DFT results

| crystal | space group | system | method | remark | result | observed |
|---|---|---|---|---|---|---|
| Sr4Au7 | R-3m | - | r2SCAN+rVV10 | - | volume 26.1 Å^3/atom | - |
| AgAlS₄Zn₂ | I-42m | Hᵢ center | r2SCAN with HSE06 band edges | - | E_ZPL (hole capture, initial charge -1) 1.60 eV; reorganization energy for hole capture by the q = -1 defect 0.83 eV; classical activation energy for non-radiative capture of a hole by the defect with charge -1 0.18 eV; luminescence band maximum for radiative capture of a hole by the defect with charge -1 0.77 eV | - |
| Bi₄CaPd₁₅ | P4/mmm | - | DFT (r2SCAN) | - | N(E_F) 0.43 per eV per atom | - |
| MgTaRuRh | F-43m | - | PBEsol with spin–orbit coupling | - | maximum phonon energy 43 meV | - |
| AlInO₃ | P6₃/mmc | Mg_{In} center | r2SCAN with HSE06 band edges | further charges may be stable | spectral width of the emission at T = 300 K (e⁻ capture, initial q = 0) 0.69 eV | - |
| NaIn3P2Te2 | P-4m2 | -3% biaxial strain in the (001) plane, other dimensions held | HISS | - | frequency of the lowest Γ-point optical mode (negative values denote imaginary frequencies) 16.81 cm^-1 | - |
| cadmium metagermanate ilmenite | R-3 | Cd–Ge antisite pair, charge: 0 | DFT (r2SCAN) | - | ΔE for site exchange of a nearby atom pair 3.05 eV | - |
| BaCu₂Ge₂La | P-3m1 | - | DFT (r2SCAN) | - | phonon contribution to the basal-plane electrical resistivity at 300 K 24.14 micro-ohm cm; c-axis resistivity due to electron-phonon scattering at 300 K 313.5 micro-ohm cm; electron-phonon coupling strength λ 0.313; electron mean free path at 300 K 7.687 nm | - |
| scandium sesquisulfide | Immm | at the lattice parameters of Sc₂Se₃ | revPBE0 | - | calculated minimum vertical band gap 3.587 eV | unstrained Sc2S3 (Fddd): band gap = 2.53 eV (powder, diffuse reflection spectroscopy) |
| Ba₃NbO₉Sn₂ | P-3m1 | - | DFT (r2SCAN) | - | frequency of the lowest Γ-point optical mode (negative values denote imaginary frequencies) -73.03 cm^-1 | - |
| AsFHfO₄ | C2/m | hole carriers | HSE06 with spin–orbit coupling | The holes are so heavy that they may hop rather than move in bands, which the calculation assumes | S at carrier concentration 1e+18 cm⁻³ and T = 300 K 786 μV K⁻¹; S at carrier concentration 1e+19 cm⁻³ and T = 300 K 588 μV K⁻¹; S at carrier concentration 1e+20 cm⁻³ and T = 300 K 389 μV K⁻¹; S at carrier concentration 1e+21 cm⁻³ and T = 300 K 190 μV K⁻¹ | - |
| B₂TiW | Pmc2₁ | (010) face, slab thickness = 13.4 Å | hybrid DFT (HSE06) | doubtful: it includes the strain energy of another functional's geometry | γ_surf 4.36 J/m^2 | - |
| Mg₅Sb₄Sr | P-3m1 | - | hybrid DFT (HSE06) | - | calculated electronic band gap 0.87 eV | - |
| B₂Mg₃Rh₄ | P2/m | - | DFT (r2SCAN) | - | ħω_p 3.88 eV; rms band velocity at the Fermi level 5.06 ×10⁵ m/s; λ × ρ_0 17.9 ×10⁻¹⁶ Ω m²; minimum plasma frequency 3.62 eV; maximum plasma energy ħω_p 4.13 eV; resistivity × MFP along the best axis 15.5 ×10⁻¹⁶ Ω m² | - |
| CaO₃Pd | P6₃mc | at the lattice parameters of CaNiO₃ | hybrid DFT (HSE06) | doubtful | calculated minimum vertical band gap 3.397 eV; hole conductivity effective mass (directional harmonic mean) 3.647 m_0 | - |
| Ag₄PdZn₅ | P4/mmm | - | DFT (r2SCAN) | - | calculated electronic band gap 0.00 eV | - |
| GeLuNO₂ | Imma | at the lattice parameters of LaGeNO₂ | DFT (PBEsol) | - | frequency of the lowest Γ-point optical mode (negative values denote imaginary frequencies) -175.0 cm^-1 | - |
| Au₃Ca₂CuZn₄ | P-4m2 | - | DFT (r2SCAN) | - | ħω_p 5.41 eV; rms band velocity at the Fermi level 7.20 ×10⁵ m/s; λ × ρ_0 13.2 ×10⁻¹⁶ Ω m²; minimum plasma frequency 4.34 eV; maximum plasma energy ħω_p 5.88 eV; resistivity × MFP along the best axis 11.2 ×10⁻¹⁶ Ω m² | - |
| La₂O₅Sn | Pbam | Bi_{Sn} center, 1 out of 4 | DFT (r2SCAN) | - | lattice parameter a 6.582 Å; unit-cell parameter b 9.809 Å; cell parameter along the c axis 3.430 Å; average bond length at the dopant site (6 nearest neighbors) 2.282 Å; change in cell volume per atom 1.629 % | - |
| AlGaMg₆ | P4/mmm | - | DFT (PBEsol) | without LO-TO splitting | maximum zone-center phonon frequency (no LO-TO splitting) 270 cm^-1 | - |
| Cu₃OPSe₃ | Cm | Cr_{Cu} center, Wyckoff position 4b at (0.17, 0.28, 0.59), most favourable chemical potential limit for the defect | r2SCAN with HSE06 band edges | - | defect formation energy at the valence band maximum (q = +2) 3.98 eV; defect formation energy at the valence band maximum (q = +1) 3.23 eV; defect formation energy at the valence band maximum (q = 0) 3.84 eV; defect formation energy at the valence band maximum (q = -1) 5.12 eV; defect formation energy at the valence band maximum (q = -2) 6.59 eV; defect formation energy at the valence band maximum (q = -3) 8.28 eV | - |
| ZrTi6Pb4 | R-3m | - | DFT (r2SCAN) | - | calculated E_gap with SO coupling 0.00 eV | - |
| CaScIn | Pnma | - | DFT (r2SCAN) | - | formation enthalpy -0.42 eV/atom | - |
| Ga₃NiSc₃Sn₂ | P-62m | - | DFT (r2SCAN) | - | formation enthalpy -0.57 eV/atom | - |
| Rb2Ag2NpSe4 | C2/m | - | hybrid DFT (HSE06) | - | calculated minimum direct energy gap 1.55 eV | - |
| Ag₂Cl₅La | C2/c | - | r2SCAN+rVV10 | - | E_hull 97 meV atom⁻¹; cohesive energy 3.82 eV/atom; volumetric mass density 4.15 g/cm^3 | - |
| Au₃Bi₄Y₃ | I-43d | C_{Bi} center, under the most favorable growth conditions for the defect | r2SCAN+rVV10 with HSE06 band edges | - | formation energy for E_F in the middle of the band gap 4.34 eV | - |
| As₅Ga₂In₆P₃ | P1 | neutral V_{As} center (site 2 of 5), 32-atom supercell | hybrid DFT (HSE06) | - | calculated energy of the lowest unoccupied state relative to the highest occupied state 0.000 eV | - |
| GaLiO₆Si₂ | C2/c | hole carriers | HSE06 with spin–orbit coupling | - | peak thermoelectric power factor per relaxation time at 300 K 14 ×10¹⁰ W/(m K² s); peak thermoelectric power factor per relaxation time at 600 K 23 ×10¹⁰ W/(m K² s); peak thermoelectric power factor per relaxation time at 900 K 27 ×10¹⁰ W/(m K² s) | - |
| Al₃Sb₃Y₁₀ | P-62m | - | DFT (r2SCAN) | - | formation enthalpy -0.75 eV/atom | - |
| caesium monofluorophosphate | Pnma | - | DFT (r2SCAN) | - | m_e* 0.46 m_0 | - |
| RuSb₂Zr₆ | P-62m | - | DFT (r2SCAN) | - | superconducting gap Δ 1.1 meV; superconducting gap spread 42 %; London magnetic penetration depth 92 nm; coherence length ξ 27 nm; γ (with electron-phonon mass enhancement) 38 mJ/(K² mol of formula units); sum of the spin-up and spin-down DOS at the Fermi energy 0.92 per eV per atom | - |